DFT results

Within rVV10, NbIr₄Al₅ (P4/mmm, tetragonal) (remark: doubtful: it includes the strain energy of another functional's geometry) is found to have an E_form of -0.78 eV per atom.

A (100) surface slab of HfCuSi₂ (thickness of about 7 Å, with substitution of the outermost Cu by Au) was studied in SOGGA, where its near-Fermi-level density of states (DOS, window half-width ≈ 0.2 eV) equals 0.543 states/eV per atom.

Within DD-RSH-CAM, MgSiAsP (I2₁2₁2₁, orthorhombic) is found to have a theoretical energy gap of 2.01 eV.

rutile ruthenium oxide was studied in SCAN+rVV10, where its cell volume per atom equals 10.3 A^3/atom. When it is measured, the volume is 10.45 Å³/atom (diffraction).

orthorhombic perovskite magnesium metatitanate was studied in hybrid DFT (HSE06) (remark: without LO-TO splitting), where its ω_max(Γ) equals 814 cm^-1. When MgTiO3 (R-3) is measured, the highest zone-centre phonon is 714 cm⁻¹ (powder, 293 K, Raman spectroscopy).

Zr4N3 (C2/m) was studied in DFT (r2SCAN), where its one-dimensional rms displacement of Zr atoms at 298 K equals 0.056 Å and its one-dimensional rms displacement of N atoms at 298 K equals 0.065 Å.

Within DFT (r2SCAN), Sc5Ge3 (P63/mcm) (at 600 K) is found to have a cubic force at classical thermal amplitudes (% of harmonic) of 21, a four-phonon percentage of the total scattering rate of heat-carrying phonons of 14 and a percent of lattice heat conduction due to interband phonon tunneling of 10.

zinc-blende gallium(III) nitride (F-43m, cubic) was studied in r²SCAN with spin–orbit coupling, where its VB split-off energy equals 0.010 eV, its valence-band spin splitting equals 0.00 meV and its spin-orbit-induced spin splitting in the conduction band equals 0.00 meV.

Within DD-RSH-CAM, a vanadium atom occupying a silicon lattice site in disilicon dinitride oxide (Cmc2₁, orthorhombic) is found to have a full width at half maximum of the emission band at room temperature for electron capture at charge 0 of 0.84 eV.

Within DFT (r2SCAN), CeAuGe (P6₃/mmc, hexagonal) is found to have a N(EF) of 0.20 per eV per atom.

Within r²SCAN+rVV10, CsSe₃S₃ (P-1, triclinic) is found to have a shear modulus of elasticity of 5 GPa and a modulus of elasticity in tension of 12 GPa.

Fe₄Sb₂O(CO₂)₂F₂₀ (P1, triclinic) was studied in r²SCAN+U+rVV10, where its shear modulus of elasticity equals 9 GPa and its modulus of elasticity in tension equals 23 GPa.

Within DFT (r2SCAN), ScAgAuGa (F-43m, cubic) is found to have a lightness in the CIE L*a*b* color space of 82, a color coordinate a* of 3, a b* (CIELAB color) of 14 and a C*ab of 14.

Within DFT (r2SCAN), TaFeB2 (Pnma) (remark: metallic, and in good metals electrons carry most of the heat) is found to have a Pugh's ratio B/G of 1.39, a longitudinal sound velocity of 6.97 km s⁻¹, a transverse acoustic velocity of 4.22 km s⁻¹, an average sound velocity of 4.67 km s⁻¹, a characteristic Debye temperature Θ of 652 K and a minimum lattice thermal conductivity κ_min of 1.9 W m⁻¹ K⁻¹.

Within DFT (r2SCAN), Ti₁₁Au₄Zn₉ (Cmmm, orthorhombic) is found to have an E_form of -0.29 eV per atom.

Within DFT (r2SCAN), LaMoN₃ (P4mm, tetragonal) is found to have an unscreened free-carrier plasma energy ħω_p of 1.65 eV, an unscreened plasma energy (minimum over polarisation directions) of 0.26 eV, a lowest plasmon excitation energy of 12.75 eV, an αs (opaque sample) of 67 %, a T_vis of a 10 nm film of 52 % and a spectral width of the indefinite-permittivity range of 0.01 eV.

Zn₅CdGeO₈ (Immm, orthorhombic) was studied in MACE-MPA-0 (machine-learned potential), where its arithmetic mean of the Voigt and Reuss shear moduli equals 33.57 GPa, its aggregate Young's modulus Y (VRH) equals 93.32 GPa, its Poisson's ratio (Hill) equals 0.390, its vL (polycrystal) equals 5.443 km s⁻¹, its speed of sound (shear waves, polycrystal) equals 2.313 km s⁻¹ and its Debye temperature from elastic wave velocities equals 347.0 K.

Within r²SCAN+U, CaVO3 (P-1) is found to have an effective hole mass along a direction 44 degrees from the crystallographic b axis of 3.8 mₑ, a hole effective mass mh* at 45° from [100] of 4.5 mₑ and an effective hole mass along a direction tilted 11° from the normal to the a–b plane of 5.5 mₑ.

Sc₃Bi₂Se (Immm, orthorhombic) was studied in DFT (r2SCAN), where its cell volume per atom equals 24.9 A^3/atom.

Within r²SCAN+U, barium nickel vanadate (R-3, rhombohedral) is found to have an elastic constant C15 of 3.1 GPa.

Pt₃PdCoNiSi₃Ge₃ (Pm, monoclinic) (SL with (m, n) = (1, 1)) was studied in hybrid DFT (HSE06), where its near-Fermi-level density of states (DOS, window half-width ≈ 0.4 eV) equals 0.123 states/eV per atom.

Within DFT (r2SCAN), Ag5Br2F5 (P-1) is found to have a principal component of the electric field gradient at the bromine site of 25.6 ×10²¹ V/m², a Br-site field-gradient asymmetry parameter of 0.98, a Br quadrupolar coupling constant CQ (absolute value) of 191 MHz and a highest zero-field quadrupole resonance frequency of the Br nuclei of 110 MHz.

Within r²SCAN+rVV10, La₄Ni₂Ru (I-42d, tetragonal) is found to have a theoretical energy gap of 0.00 eV.

Within PET-OMAD-S (machine-learned potential), Ca4TeSeF4 (Cmmm) (+3% biaxial strain in the (001) plane) is found to have a lowest q = 0 optical phonon frequency ν_opt (minus sign if imaginary) of -106.0 cm^-1.

Sc₂MoC₂ (C2/c, monoclinic) was studied in DFT (r2SCAN), where its absorptive part of the interband relative permittivity at 3 eV equals 11 and its absorptive part of the interband relative permittivity at 5 eV equals 9.6.

A two-dimensional structure of platinum(IV) sulfide (R-3m, rhombohedral) (thickness of 3 layers) was studied in r²SCAN+D3(BJ), where its directional harmonic mean hole mass ⟨1/mh*⟩⁻¹ equals 0.841 mₑ.

Within r²SCAN+U, Ni₃Mn₂Nb(PO₄)₆ (P1, triclinic) is found to have an E above hull of 117 meV atom⁻¹ and a mass per unit volume of 3.63 g/cm^3.

the interface of K₀.₅Na₀.₅Ta₀.₅Sb₀.₅O₃ with La₀.₅Bi₀.₅Al₀.₅Ga₀.₅O₃ on a (001) La₀.₅Bi₀.₅Al₀.₅Ga₀.₅O₃ substrate was studied in a dielectric-dependent hybrid with spin–orbit coupling (remark: this method failed a lab check: barrier for electrons), where its electron barrier from the first layer into the second layer equals -0.387 eV.

ZrMn₁₂ (C2, monoclinic) was studied in DFT (r2SCAN), where its elastic constant C46 equals -2.8 GPa.

Y₃Ni₂CuAl₃ (P-62m, hexagonal) was studied in SevenNet-0 (machine-learned potential) (remark: without LO-TO splitting), where its ω_max(Γ) equals 274 cm^-1.

M'-YTaO4 (P2/c) (at 600 K) was studied in DFT (r2SCAN), where its κL along a equals 3.8 W m⁻¹ K⁻¹, its κ_lat (b axis) equals 2.6 W m⁻¹ K⁻¹ and its κL,c equals 3.9 W m⁻¹ K⁻¹.

LiSc₄Al₃ (R-3m, rhombohedral) was studied in DFT (r2SCAN), where its E_form equals -0.37 eV per atom.